First-principles data

When Rb₂TiO₃ (Cmce) is calculated with DFT (r2SCAN) (remark: without LO-TO splitting), the highest Γ-point phonon frequency is 858 cm^-1.
When GdCuO₂ (P6₃/mmc) (-2% equibiaxial strain in (0001)) is calculated with DFT (PBEsol) (remark: without LO-TO splitting), the highest Γ-point phonon frequency is 723 cm^-1.
When Zn₂GeTe₄ (I4̄2m) is calculated with DFT (PBEsol) (remark: without LO-TO splitting), the highest Γ-point phonon frequency is 220 cm^-1.
We ran DFT (r2SCAN) on MgCrBr₆ (R3̄) (remark: without LO-TO splitting) and found that its highest Γ-point phonon frequency is 244 cm^-1.
We ran PET-OMat-S (machine-learned potential) on GdSc₃In₂N₆ (P3m1) (remark: without LO-TO splitting) and found that its highest Γ-point phonon frequency is 599 cm^-1.
When Ba(NH₃)₂(BH₄)₂ (Pnc2) is calculated with r2SCAN+rVV10 (remark: has imaginary modes; without LO-TO splitting), the highest Γ-point phonon frequency is 3544 cm^-1.
We ran DFT (PBEsol) on wurtzite BeTe (P63mc) (+1.5% biaxial strain in the (11-20) plane) (remark: without LO-TO splitting) and found that its highest Γ-point phonon frequency is 493 cm^-1. Experimentally, BeTe (F-43m) has a highest zone-centre phonon of 461 cm⁻¹ (film, Raman scattering).
We ran GFN1-xTB (tight binding) on SiGe (P6₃mc) (-0.5% equibiaxial strain in (101̄0)) (remark: without LO-TO splitting) and found that its highest Γ-point phonon frequency is 337 cm^-1. As measured, Si0.5Ge0.5 (diamond-type random alloy, Fd-3m) has a highest zone-centre phonon of 490 cm⁻¹ (film, 300 K, Raman scattering).